Within r2SCAN meta-GGA, Tl2O3 (R-3c) is found to have a shear elastic modulus of 36.3 GPa, a Young's modulus (Y) of 99.7 GPa, a Poisson's ratio of 0.37, a calculated density of 10.5 g/cm3, a bulk modulus of elasticity of 124 GPa and a universal elastic anisotropy index of 0.44. In the lab, Tl2O3 (Ia-3) shows a bulk modulus of 147 GPa (powder, equation of state). In the lab, Tl2O3 (amorphous) shows a density of 9.65 g/cm³ (294 K).
Within GGA-PBEsol, Al3Se2S (C2/m) (ordered Immm structure) is found to have a V/N of 18.8 Å^3/atom.
Within HSE06 with spin–orbit coupling, hole carriers in AgNbO(SeO3)2 (Cmcm) (remark: The holes are so heavy that they may hop rather than move in bands, which the calculation assumes) is found to have a thermoelectric power (TEP) at 300 K with doping of 1e+18 per cubic centimetre of 752 μV K⁻¹, a thermoelectric power (TEP) at 300 K with doping of 1e+19 per cubic centimetre of 554 μV K⁻¹, a thermoelectric power (TEP) at 300 K with doping of 1e+20 per cubic centimetre of 356 μV K⁻¹ and a thermoelectric power (TEP) at 300 K with doping of 1e+21 per cubic centimetre of 163 μV K⁻¹.
Bi2O2(SO3) (P1) was studied in r2SCAN meta-GGA, where its n(Bi 6s) per atom summed over filled states equals 1.8, its occupied Bi 6s band center relative to the valence band maximum equals -8.88 eV, its n(Bi 6p) per atom summed over filled states equals 1.4, its occupied Bi 6p band center relative to the valence band maximum equals -4.03 eV, its n(S 3p) per atom summed over filled states equals 2.0 and its occupied S 3p band center relative to the valence band maximum equals -5.96 eV.